Calculated properties

| Formula | Symmetry | Case | Functional | Result | experiment |
|---|---|---|---|---|---|
| MnIrCu2 | I4/mmm | - | SevenNet-0 (machine-learned potential) | lowest optical phonon at the zone centre (negative if imaginary) 106.9 cm⁻¹ | - |
| monoclinic Al3W | #12 | - | r²SCAN | absorption of a small sphere in water (400 to 700 nm) 6.2 μm²/μm³; absorption of a small sphere in water (700 to 1350 nm) 2.1 μm²/μm³ | - |
| monoclinic KNaV4O9·2H2O | #15 | - | r2SCAN+U | shear modulus 23.6 GPa; Young's modulus 61.1 GPa; Poisson ratio 0.29; density 2.77 g/cm³; hydrostatic bulk modulus 43.0 GPa; universal anisotropy index 2.1 | - |
| M'-lutetium tantalate | #13 | - | GW (G0W0@r2SCAN) | calculated band gap 6.36 eV | - |
| anti-NiAs-type niobium nitride | - | - | WC | volume 10.6 Å³ per atom | volume = 10.55 Å³/atom (diffraction) |
| tetragonal BaCu4FeLa4O13 | #83 | at 300 K | r2SCAN+U | frequency below which heat is carried in 100 nm grains (50%) 69 cm-1; frequency below which heat is carried in 100 nm grains (90%) 394 cm-1 | - |
| triclinic I2LaSe2 | #2 | - | r2SCAN+rVV10 | energy above hull 77 meV/atom; cohesive energy 3.78 eV/atom; density 4.38 g/cm³; formation energy with spin-orbit coupling -1.269 eV/atom | - |
| 1L-WSeTe/1L-PdSe2 | - | - | HSE06 with r2SCAN's spin-orbit shift | calculated lower sheet's gap 2.25 eV; calculated upper sheet's gap 1.49 eV | - |